Calculated properties

Formula; Symmetry; System; Theory; Remark; Result; lab value
Ni5Pd5Pt2; C2/m; -; DFT-r2SCAN; -; "magnetisation 0.50 T; spin polarisation at Fermi level -73 %"; -
PdPt₂In₄; R3̄m; -; DFT-r2SCAN; -; resistivity times mean free path along worst axis 13.2 ×10⁻¹⁶ Ω m²; -
Mg₂La; P6₃/mmc; -; DFT-r2SCAN; -; "lattice constant a 6.231 Å; lattice constant c 10.13 Å"; -
ZnAlON; Pmc21; -; DFT-r2SCAN; -; "thermal pressure at 300 K (a) 2.2 MPa/K; thermal pressure at 300 K (b) 2.9 MPa/K; thermal pressure at 300 K (c) 2.4 MPa/K"; -
lithium tetrachlorogallate; P2₁/c; hole transport; HSE06 + SOC; The holes are so heavy that they may hop rather than move in bands, which the calculation assumes; "Seebeck coefficient at 300 K (doping 1e+18 per cm³) 703 μV/K; Seebeck coefficient at 300 K (doping 1e+19 per cm³) 505 μV/K; Seebeck coefficient at 300 K (doping 1e+20 per cm³) 312 μV/K; Seebeck coefficient at 300 K (doping 1e+21 per cm³) 146 μV/K"; -
In₃GaP₃As; Pmm2; -; DFT-PBEsol; without LO-TO splitting; highest zone-center phonon frequency 341 cm-1; -
Hg3GeO4; P1; -0.75% biaxial strain in the (100) plane; r²SCAN+D3(BJ); -; volume 17 Å³/atom; -
film of PrMg (110) [Pm3̄m] on P (010) [Cmce]; -; -; r²SCAN+rVV10; this method failed a lab check: work of separation; work of separation 1.43 J/m²; -
YGa₂Al; P4/mmm; -; DFT-r2SCAN; -; "field gradient Vzz (Al) 2.23 ×10²¹ V/m²; field gradient's asymmetry (Al) 0.00; quadrupole coupling size (Al) 7.91 MHz; highest NQR line (Al) 2.37 MHz"; -
Sc₆Ir₅Zn; Immm; -; DFT-r2SCAN; -; "permittivity at 633 nm (ε1) -7.3; permittivity at 633 nm (ε2) 11"; -
Co₃Ga₂Ge₂; Immm; (100) face; DFT-r2SCAN; -; work function 4.8 eV; -
magnesium oxide; Fm3̄m; on the r2SCAN structure; LC-ωPBE; -; theoretical band gap 12.2 eV; band gap 7.8 eV
Hf4AuZnC2; P-6m2; -; DFT-r2SCAN; -; formation energy -0.7 eV/atom; -
Mg₄SSe₂Te; C222; -; DFT-HSE06; -; theoretical band gap 3.2 eV; -
BaMg₂Ir₂; I4/mmm; -; DFT-r2SCAN; -; states at the Fermi level 0.16 per eV per atom; -
MnOs; P-6m2; double counting: fixed, bands: r2scan, kelvin: 600; r²SCAN+DMFT at 600 K with a fixed double counting; -; magnetic ions' share of the states at the poorer edge of the gap by DMFT, taken as 0 if there is no gap or a wide band sets it 0.00 %; -
MgPd₄GaAl₂; R3̄m; -; DFT-r2SCAN; -; "states at the Fermi level per eV per atom of its element (Pd 4d) 0.20; states at the Fermi level per eV per atom of its element (Ga 4s) 0.072; states at the Fermi level per eV per atom of its element (Ga 4p) 0.26; states at the Fermi level per eV per atom of its element (Al 3p) 0.36"; -
film of Mo₂N (001) [I4₁/amd] on PbS (100) [Fm3̄m]; -; -; r²SCAN+rVV10; this method failed a lab check: work of separation; work of separation 1.61 J/m²; -
ScTi3Sn2C2; P3m1; -; DFT-r2SCAN; -; "permittivity at 633 nm (ε1) 3.9; permittivity at 633 nm (ε2) 20"; -
Ca5Ga2As6; Pbam; Ge on As's site, site 4h at 0.02 0.41 0.5, in the growth that favours it most; r²SCAN with HSE06 band edges; further charges may be stable; "formation energy with Fermi level at valence band top (charge +1) 0.48 eV; formation energy with Fermi level at valence band top (charge 0) 0.47 eV; formation energy with Fermi level at valence band top (charge -1) 0.93 eV"; -
SnGe₃Te₄; Pmn2₁; -; r²SCAN+rVV10; -; "mean Bader basin volume (Sn) 24.3 Å³; mean Bader basin volume (Ge) 21.6 Å³; mean Bader basin volume (Te) 34.8 Å³"; -
BaY2ZnO5; Pnma; -; HSE06 with spin-orbit coupling where it matters, at 300 K; -; density-of-states mass of the electrons in HSE06 1.17 mₑ; -
Y₃Pt₂AgIn₃; P6̄2m; (101̄0) face, 13.3 Å film; TM; -; density of states within about 0.2 eV of the Fermi level 0.653 states/eV per atom; -
AgAu₄Sn; F4̄3m; -; DFT-HSE06; -; theoretical band gap 0.0 eV; -